We ran MACE-MPA-0 (machine-learned potential) on CoFeLaP2 [I-4m2] and found that its atomic volume is 15.7 A^3/atom.
Experimentally, ZrZn2 (Fd-3m) has a volume of 16.86 Å³/atom (diffraction). When C15 ZrZn2 [Fd-3m] is calculated with revTPSS, the atomic volume is 16.1 A^3/atom.
When CaMg2BiP [P3m1] is calculated with r2SCAN+rVV10, the atomic volume is 25.4 A^3/atom.
When YOF (R-3m) is measured, the volume is 13.10 Å³/atom (diffraction). When rhombohedral yttrium oxyfluoride is calculated with DFT (r2SCAN), the atomic volume is 13.1 A^3/atom.
When BeRb2O2 [Ibam] is calculated with hybrid DFT (HSE06), the atomic volume is 17.6 A^3/atom.
When NaCeF4 [I41/amd] is calculated with r2SCAN+U, the atomic volume is 14.7 A^3/atom.
When Ag2TbGdS4 [Cmm2] is calculated with DFT (r2SCAN), the atomic volume is 22.3 A^3/atom.
When ordered BaIn0.5Ga3.5 [P-4m2] is calculated with DFT (r2SCAN), the atomic volume is 23.3 A^3/atom.